crystal & space group & method & result \\
\hline
LiGdO2 & Pnma & an estimate of Ce³⁺'s light (PBEsol ΔSCF and a learned potential's force constants) & predicted Stokes shift ΔS of the Ce³⁺ activator 0.27 eV; estimated PL linewidth of each Ce(III) doublet component at T = 300 K 224 meV \\
FeN$_{4}$H$_{10}$S$_{2}$O$_{8}$ & P$\bar{1}$, no. 2 & r2SCAN+U+rVV10 & principal component of the electric field gradient at the iron site 20.9 ×10²¹ V/m²; η$_{Q}$(Fe) 0.31; principal component of the electric field gradient at the sulfur site 0.77 ×10²¹ V/m²; η$_{Q}$(S) 0.69; absolute value of the nuclear quadrupole coupling constant of sulfur 1.30 MHz; position of the highest-frequency peak in the sulfur NQR spectrum 0.699 MHz \\
AlInSeS$_{2}$ & Cmc2$_{1}$, no. 36 & r2SCAN+rVV10 & K/G 1.82; longitudinal speed of sound 4.02 km/s; transverse wave speed c$_{T}$ 2.26 km/s; average acoustic velocity 2.52 km/s; Debye temperature T$_{D}$ 262 K; minimum lattice contribution to the thermal conductivity 0.58 W m⁻¹ K⁻¹ \\
Sr$_{3}$Ba$_{3}$As$_{4}$P$_{2}$ & P$\bar{6}$2m, no. 189 & r2SCAN+rVV10 & principal component of the electric field gradient at the phosphorus site 10.0 ×10²¹ V/m²; η$_{Q}$(P) 0.00 \\